First-principles data

We ran optB86b-vdW on Heusler AlTiCo2 (No. 225) and found that its spin moment of Co is 0.60 μB. In the lab, it shows an ordered moment of 0.35 μB (for Co).
We ran r²SCAN+rVV10 on NpLiK2Se4 (No. 10) and found that its calculated band gap is 0.66 eV.
We ran r2SCAN meta-GGA on the 189Os Mössbauer spectrum of TiOsGe (Ima2) and found that its mean isomer shift against a source of ¹⁸⁹Ir is 0.26 mm/s.
We ran r2SCAN meta-GGA on Cu2As on Ge(111) and found that its interface energy is 0.12 J/m².
We ran r²SCAN+rVV10 on ZrIn3F7 (No. 1) and found that its hole mass (at 23° from the normal to the ab plane) is 0.67 m_e, its hole mass (at 20° from a) is 1.6 m_e and its hole mass (at 10° from b) is 2.6 m_e.
We ran r²SCAN+rVV10 with HSE06 band edges on Se on W's site in W3Te2Se4 (P-6m2) (site 1a at 0 0 0) and found that its transition level above valence band (-1/-2) is 0.87 eV and its transition level below conduction band (-1/-2) is 0.22 eV.
We ran HSE06 with spin–orbit coupling on electrons in CaB4O7 (Pmn21) and found that its highest power factor over relaxation time (600 K) is 13 ×10¹⁰ W/(m K² s) and its highest power factor over relaxation time (900 K) is 19 ×10¹⁰ W/(m K² s).
When ZrFe4Ni (F-43m) is calculated with r2SCAN meta-GGA, the unscreened plasma energy of free electrons is 3.06 eV, the lowest plasmon is 10.60 eV, the plasmonic quality −ε1/ε2 at 633 nm is 0.30, the sunlight absorbed by an opaque piece is 38 %, the daylight through a 10 nm film is 19 % and the mean interband ε2 from 800 to 2500 nm is 48.
When TaCuS3 (No. 11) is calculated with r²SCAN with spin–orbit coupling, the valence spin splitting is 0.00 meV, the valence spin splitting coefficient α is 0.00 eV Å, the conduction spin splitting is 0.00 meV and the conduction spin splitting coefficient α is 0.00 eV Å.
When La2Pt5Zn5 (Pmmm) is calculated with r2SCAN meta-GGA, the states at the Fermi level is 0.42 per eV per atom.
We ran r²SCAN+rVV10 on NiK4As2 (No. 166) and found that its bulk over shear modulus is 2.19, its longitudinal sound speed is 3.42 km/s, its transverse sound speed is 1.82 km/s, its mean sound speed is 2.03 km/s, its Debye temperature is 186 K and its minimum lattice thermal conductivity is 0.37 W/(m K).
When Al2CaSr5O8F2 (No. 42) is calculated with HSE06 hybrid DFT, the calculated least direct gap is 6.41 eV and the calculated band gap with spin-orbit coupling is 6.00 eV.
When Sr2RuIrSi2 (P-4m2) is calculated with r2SCAN meta-GGA, the net spin moment (with spin-orbit coupling) is 0.53 μB per formula unit.
When KRbCs4Sb2 (No. 189) is calculated with HSE06 hybrid DFT, the calculated band gap is 0.67 eV.
We ran r²SCAN+rVV10 on Cu(H2PO2)2 (P21/c) and found that its energy above hull is 176 meV/atom, its cohesive energy is 3.95 eV/atom and its density is 2.85 g/cm³.
When VK2Cl6 (No. 71) is calculated with r²SCAN with spin–orbit coupling, the spin magnetisation is 0.05 T.